CaGe3S4 in Pm, No. 6, -2.4% biaxial strain in the (010) plane; rVV10; longest center-to-vertex distance in the Ge coordination polyhedron: 3.082 Å; strain perpendicular to the (010) plane: 1.433 %
BaV8O16 in P-1; r²SCAN+U; K/G: 2.73; vl: 6.83 km/s; transverse speed of sound: 3.39 km/s; Debye-averaged speed of sound: 3.80 km/s; T_Debye: 500 K; theoretical minimum κL: 1.5 W m-1 K-1
K2PtSeTe in Imm2, No. 44; r²SCAN+rVV10; NN Pt–Se separation: 2.52 Å; NN Pt–Te separation: 2.62 Å; NN K–Te separation: 3.37 Å
S12TeY6 in R-3, No. 148; HSE06 hybrid DFT; computed band gap: 0.15 eV
HP-Bi2O3 in P31c, No. 159, conduction electrons; r²SCAN with spin–orbit coupling; thermoelectric power (TEP) at 900 K with doping of 1e+18 per cubic centimetre: -526 uV/K; thermoelectric power (TEP) at 900 K with doping of 1e+19 per cubic centimetre: -331 uV/K; thermoelectric power (TEP) at 900 K with doping of 1e+20 per cubic centimetre: -163 uV/K; thermoelectric power (TEP) at 900 K with doping of 1e+21 per cubic centimetre: -87 uV/K
SrMgF4 in Cmc21, electrons; r²SCAN with spin–orbit coupling; (S²σ/τ)_max at T = 300 K: 3.1 ×10¹⁰ W/(m K² s); (S²σ/τ)_max at T = 600 K: 8.7 ×10¹⁰ W/(m K² s); (S²σ/τ)_max at T = 900 K: 16 ×10¹⁰ W/(m K² s)
AsCl5Tl2 in I4mm, No. 107; r²SCAN shifted to the HSE06 gap with spin–orbit coupling; long-wavelength refractive index: 2.11; clamped-ion dielectric permittivity ε(∞): 4.46; real part of the complex refractive index at 589 nm: 2.20; optical birefringence (λ → ∞): 0.143; 589 nm birefringence: 0.173; Abbe's number: 17
SiNF in Pmn21; r²SCAN+rVV10; square root of the per-axis mean-square displacement (MSD) of Si at 298 K: 0.074 Å; square root of the per-axis mean-square displacement (MSD) of N at 298 K: 0.082 Å; square root of the per-axis mean-square displacement (MSD) of F at 298 K: 0.111 Å
monoclinic InPO4·2H2O, at 300 K; r2SCAN meta-GGA; median heat-carrier speed: 2.8 km/s
Br2ClMnRb in R-3m, No. 166; r²SCAN+U+rVV10; total magnetic moment per atom: 0.00 μB per atom
SeZr in Pnma, No. 62; r2SCAN meta-GGA; abs. cross section per particle volume (small sphere in water, 400–700 nm): 16 μm²/μm³; abs. cross section per particle volume (small sphere in water, 700–1350 nm): 5.4 μm²/μm³
t-ZrO2(100) with a tetragonal InGaAs2(100) [zincblende (110)] overlayer; r²SCAN+rVV10 with HSE06 band edges; valence band lineup (InGaAs2 measured from ZrO2): 3.15 eV; conduction band lineup (InGaAs2 measured from ZrO2): -1.99 eV
tetragonal NbO4Y in I41/a, No. 88, +1% biaxial strain in the (001) plane; r2SCAN meta-GGA; volume per atom: 12.5 Å³ per atom; vs experiment: unstrained NbO4Y (C2/c): volume = 12.36 Å³/atom (diffraction)
Zr2Ti2Ag in Cmmm, 1 + 1 superlattice; r²SCAN+D3(BJ); DOS near EF (about ±0.4 eV): 1.044 states/eV per atom
PtSiTa4 in P4/mcc, No. 124; r2SCAN meta-GGA; principal component of the electric field gradient at the tantalum site: 9.73 ×10²¹ V/m²; quadrupole asymmetry parameter for tantalum: 0.13; Ta NQCC (absolute value): 746 MHz; max. NQR freq. (Ta): 160 MHz; principal component of the electric field gradient at the silicon site: 3.88 ×10²¹ V/m²; quadrupole asymmetry parameter for silicon: 0.00
CdO in Fm-3m, holes; HSE06 with spin–orbit coupling; thermoelectric power (TEP) at 300 K with doping of 1e+18 per cubic centimetre: 758 uV/K; thermoelectric power (TEP) at 300 K with doping of 1e+19 per cubic centimetre: 560 uV/K; thermoelectric power (TEP) at 300 K with doping of 1e+20 per cubic centimetre: 364 uV/K; thermoelectric power (TEP) at 300 K with doping of 1e+21 per cubic centimetre: 180 uV/K
B2CY in Pbam, No. 55, neutral carbon monovacancy, C-rich; r2SCAN meta-GGA; formation energy before relaxation: 3.37 eV
Sn2Y3Zn4 in C2/m, No. 12; r2SCAN meta-GGA; Drude plasma energy ħΩ_p: 2.77 eV; root-mean-square Fermi velocity: 4.33 ×10⁵ m/s; ρ0λ product: 29.3 ×10⁻¹⁶ Ω m²; ωp,min: 2.03 eV; highest plasma frequency ωp in any direction: 3.33 eV; product of resistivity and electron mean free path along the most favourable axis: 20.6 ×10⁻¹⁶ Ω m²
Mg2Na3O6Ta in C2/m, No. 12; r²SCAN with spin–orbit coupling; r2SCAN band gap with spin-orbit coupling: 4.91 eV
F3HgK in Pm-3m, No. 221, conduction electrons; r²SCAN with spin–orbit coupling (remark: The undoped crystal's own electrons and holes change the coefficient by 10 μV/K or more up to 10¹⁸ per cm³ at 900 K, and the second set's often at heavier doping and lower temperature too. Those values hang on the gap, and on giving electrons and holes the same relaxation time. r2SCAN usually makes a gap too narrow. HSE06 gives these bands a gap of 2.16 eV); (S²σ/τ)_max at T = 300 K: 2.6 ×10¹⁰ W/(m K² s); (S²σ/τ)_max at T = 600 K: 7.2 ×10¹⁰ W/(m K² s); (S²σ/τ)_max at T = 900 K: 13 ×10¹⁰ W/(m K² s)
AgPd4Sc5 in P4/mmm, No. 123; r2SCAN meta-GGA; Im ε_inter at ħω = 0.5 eV: 20; Im ε_inter at ħω = 0.75 eV: 11; Im ε_inter at ħω = 1 eV: 17; Im ε_inter at ħω = 1.25 eV: 9.7; Im ε_inter at ħω = 1.5 eV: 6.6; Im ε_inter at ħω = 2 eV: 4.9
Mn2Sb2Sr in P-3m1, No. 164, -1% biaxial strain in the (0001) plane; SevenNet-l3i5 (machine-learned potential) (remark: not the ground state; without LO-TO splitting); highest phonon wavenumber at q = 0 (without LO–TO splitting): 135 cm⁻¹
BaCuGdSe3 in Cmcm, No. 63; r²SCAN+rVV10; NN Cu–Se separation: 2.45 Å; NN Gd–Se separation: 2.83 Å; NN Ba–Se separation: 3.23 Å
bcc Cr; vdW-DF-cx; bulk elastic modulus: 226 GPa; vs experiment: bulk modulus = 160 GPa (298 K)
NaHfO(PO4) in C2/c; r2SCAN meta-GGA; E_hull: 17 meV atom⁻¹; atomization energy per atom: 6.09 eV atom⁻¹; ρ: 5.14 g/cm³; E_form (SOC): -2.964 eV atom⁻¹
Ag2GeTe4Tl2 in Fmm2, No. 42; the study of doping limits (r²SCAN, against HSE06's band edges); EF − EV at the p-type doping limit: 0.27 eV
AuGa2Ti in Cmcm, No. 63; r2SCAN meta-GGA; Im ε_inter at ħω = 3 eV: 19; Im ε_inter at ħω = 5 eV: 10
C10H10Br2Cl6N2Sn in P21/c, No. 14; HSE06 hybrid DFT; computed band gap: 4.21 eV
(110) Ba2GaSn6 surface in Fm-3m, No. 225, 14.4 Å film; optB88-vdW; DOS near EF (about ±0.2 eV): 0.413 states/eV per atom
CaIn4MgPd2 in Amm2, No. 38; r2SCAN meta-GGA; avg. Bader charge (Ca): 1.38 e; avg. Bader charge (Mg): 1.51 e; avg. Bader charge (Pd): -1.29 e; avg. Bader charge (In): -0.08 e
Ge5Ti3V3 in C2/m, No. 12; r2SCAN meta-GGA; Ti 3d projected DOS at the Fermi level (states/eV per Ti atom): 0.65; V 3d projected DOS at the Fermi level (states/eV per V atom): 0.76; Ge 4s projected DOS at the Fermi level (states/eV per Ge atom): 0.006; Ge 4p projected DOS at the Fermi level (states/eV per Ge atom): 0.049
GdHO2 in P21/m, No. 11; HSE06 hybrid DFT; computed band gap: 5.50 eV